Calculated properties

Formula  Symmetry  expt.  Method  Remark  Result
AgCoF₄ (silver cobalt fluoride)  Cmmm  -  r²SCAN+U  has imaginary modes  largest imaginary phonon frequency -20 cm-1; maximum phonon wavenumber 598 cm-1; highest LO phonon frequency at Γ 591 cm-1
Gd₆TeO₁₂  R3̄  -  DFT (PBEsol)  -  net magnetization 2.21 μ_B/atom
Ba₂Bi₂O₅ (barium bismuth oxide)  P4/mmm  -  HSE06 + spin-orbit coupling  -  thermoelectric power of the undoped crystal at 300 K -23 μV/K; thermoelectric power of the undoped crystal at 600 K -33 μV/K; thermoelectric power of the undoped crystal at 900 K -39 μV/K
sodium hexatitanate  C2/m  formation enthalpy = -6320 kJ/mol (powder, 298.15 K, hydrofluoric acid solution calorimetry)  r²SCAN+D4  -  formation energy -3.20 eV atom⁻¹